DFT results

Q: What does r²SCAN+D4 give for cubic GeP in Fm-3m?
A: The volume per atom is 16.8 Å3/atom.
In experiments on GeP (C2/m), the volume is 20.75 Å³/atom (90 K, diffraction).

Task: estimate the DFT-r2SCAN result for tetragonal CaLaSnH in P4/nmm.
Answer: volume per atom 24.7 Å3/atom